Computed values

| Compound | Symmetry | Case | Method | Remark | Result | measured |
|---|---|---|---|---|---|---|
| Bi₂AgSbTe₄ | P2/m | - | r2SCAN+rVV10 | - | permittivity at 633 nm (ε1) -18; permittivity at 633 nm (ε2) 34 | - |
| Ga3Al2N2P3 | Cm | - | TASK | - | calculated smallest direct gap 0.992 eV | - |
| Cu₂KPSe₄ | I222 | - | rSCAN | doubtful: it includes the strain energy of another functional's geometry | formation energy -0.4 eV per atom | - |
| PuTlKCl₆ | Cc | - | r2SCAN+U | - | energy above hull 8 meV/atom; density 4.27 g/cm³ | - |
| ZrY₂CaO₆ | R3 | - | r2SCAN shifted to the HSE06 gap | - | refractive index at long wavelengths 1.92; electronic permittivity 3.67; refractive index at 589 nm 1.95; birefringence at long wavelengths 0.044; birefringence at 589 nm 0.047; Abbe number 43 | - |
| MgCuAl2 | Cmcm | (010) surface, ending in Mg over 2 Al | DFT (r2SCAN) | - | tensile surface stress averaged over directions 0.0 N/m | - |
| Ti₂GeO₆ | P4₂/mnm | positive charge carriers (holes) | r2SCAN + SOC | - | Seebeck coefficient at 600 K (doping 1e+18 per cm³) 658 μV/K; Seebeck coefficient at 600 K (doping 1e+19 per cm³) 460 μV/K; Seebeck coefficient at 600 K (doping 1e+20 per cm³) 265 μV/K; Seebeck coefficient at 600 K (doping 1e+21 per cm³) 98 μV/K | - |
| Al₅Re | Amm2 | - | DFT (r2SCAN) | - | lattice constant a 4.597 Å; lattice constant b 8.167 Å; lattice constant c 4.716 Å; density 6.024 g/cm³; mean distance to the nearest neighbour 2.657 Å; mean distance from Re to its 12 nearest neighbours 2.733 Å | - |
| VTiN₂ | P4/mmm | calculated at 600 K | DFT (r2SCAN) | - | median free path (heat carriers) 55 nm; median speed (heat carriers) 5.2 km/s; median lifetime (heat carriers) 9.4 ps | - |
| Al₃GaIn₂P₆ | P3m1 | - | hybrid DFT (HSE06) | - | calculated smallest direct gap 2.005 eV | - |
| Pd6AlSb2 | P-62m | - | DFT (r2SCAN) | - | unscreened plasma energy of free electrons 3.86 eV; least unscreened plasma energy over polarisations 3.79 eV; lowest plasmon 14.96 eV; plasmonic quality −ε1/ε2 at 633 nm 0.01; sunlight absorbed by an opaque piece 41 %; daylight through a 10 nm film 20 % | - |
| Zn₃RhSc₄ | P4/mmm | - | DFT (r2SCAN) | - | field gradient Vzz (Rh) -2.23 ×10²¹ V/m²; field gradient's asymmetry (Rh) 0.00 | - |
| Rh₂TeO₆ | Pnnm | - | r2SCANh | - | magnetic moment 0.0 μB per atom | - |
| Sc₃AsTe(100) surface | P2₁/m | 6.4 Å thick | DFT (LDA) | - | density of states within about 0.2 eV of the Fermi level 1.353 states/eV per atom | - |
| HgPb₂Cl₆ | Pnnm | - | r2SCAN+rVV10 | - | mean Bader basin volume (Pb) 24.5 Å³; mean Bader basin volume (Hg) 19.9 Å³; mean Bader basin volume (Cl) 33.2 Å³ | - |
| potassium hafnium fluoride | C2/c | - | hybrid DFT (HSE06) | - | calculated least direct gap 8.89 eV; calculated band gap with spin-orbit coupling 8.79 eV; calculated least direct gap with spin-orbit coupling 8.89 eV | - |
| AlMnNd₃S₇ | P6₃ | - | DFT (r2SCAN) | - | elastic constant (C11) 112 GPa; elastic constant (C12) 36.1 GPa; elastic constant (C13) 49.2 GPa; elastic constant (C33) 72.2 GPa; elastic constant (C44) 40.0 GPa | - |
| rutile TiO2 | P42/mnm | Ta on Ti's site | r2SCAN with HSE06 band edges | further charges may be stable | transition level above valence band (+1/0) 3.22 eV; transition level below conduction band (+1/0) 0.16 eV | - |
| TaPb₂ScO₆ | P4/mmm | - | PET-OMat-S (machine-learned potential) | without LO-TO splitting | highest zone-center phonon 733 cm⁻¹ | TaPb2ScO6 (Fm-3m): highest zone-centre phonon 823 cm⁻¹ (single crystal, Raman scattering) |
| zinc blende carborundum | - | cobalt interstitial defect | hybrid DFT (HSE06) | - | emission width at 300 K (hole capture at charge 0) 0.46 eV | - |
| Ga₂In₆PtO₈ | Fm3̄m | electron carriers | r2SCAN + SOC | The undoped crystal's own electrons and holes change the coefficient by 10 μV/K or more up to 10¹⁸ per cm³ at 900 K, and the second set's often at heavier doping and lower temperature too. Those values hang on the gap, and on giving electrons and holes the same relaxation time. r2SCAN usually makes a gap too narrow. HSE06 gives these bands a gap of 1.47 eV | highest power factor over relaxation time (300 K) 1.4 ×10¹⁰ W/(m K² s); highest power factor over relaxation time (600 K) 3.9 ×10¹⁰ W/(m K² s); highest power factor over relaxation time (900 K) 7.2 ×10¹⁰ W/(m K² s) | - |
| TiCoTeO₆ | P3̄1c | calculated at 600 K | r2SCAN+U | - | frequency below which heat is carried (50%) 71 cm-1; frequency below which heat is carried (90%) 264 cm-1 | - |
| K2Zn(CN)4 | Fd-3m | - | MS2 | - | bulk modulus 18 GPa | - |
| NiRh₂Sb | I4/mmm | - | hybrid DFT (HSE06) | - | formation energy -0.5 eV per atom | - |
| Ba₂LiB₅O₁₀ | P2₁/m | electron carriers | r2SCAN + SOC | - | Seebeck coefficient at 300 K (doping 1e+18 per cm³) -466 μV/K; Seebeck coefficient at 300 K (doping 1e+19 per cm³) -272 μV/K; Seebeck coefficient at 300 K (doping 1e+20 per cm³) -106 μV/K; Seebeck coefficient at 300 K (doping 1e+21 per cm³) -45 μV/K | - |
| Bi₂P₄O₁₃ | C2/c | hydrogen interstitial defect | hybrid DFT (HSE06) | - | transition level above valence band (+1/-1) 4.06 eV; transition level below conduction band (+1/-1) 2.27 eV | - |
| Ho2CuGe4O12 | P-1 | - | DFT (r2SCAN) | 4f levels left out | calculated band gap 1.9 eV | - |
| NaAg7Cl12 | Im-3 | - | hybrid DFT (HSE06) | - | calculated gap of one spin 3.64 eV | - |
| tantalum disulphide | R3̄m | - | r2SCAN+rVV10 | - | volume 20 Å³ per atom | TaS2 (Fmm2): volume 35.06 Å³/atom (diffraction) |
| NbBi₂AgO₆ | P2₁/c | - | DFT (r2SCAN) | - | electrons per atom (filled shells, Nb 4d) 2.5; band centre from the valence band top (filled shells, Nb 4d) -4.28 eV; electrons per atom (filled shells, O 2p) 5.0; band centre from the valence band top (filled shells, O 2p) -3.00 eV | - |
| Ge₅Si₃C₆ | Cm | +2% equibiaxial strain in (001) | PET-OMat-S (machine-learned potential) | - | energy relative to the unstrained cell 9.105 meV/atom; mean in-plane stress, positive in tension 5.446 GPa | - |
| Ti₂KBr₇ | P2₁/m | - | r2SCAN+U+rVV10 | - | volume 30 Å³ per atom | - |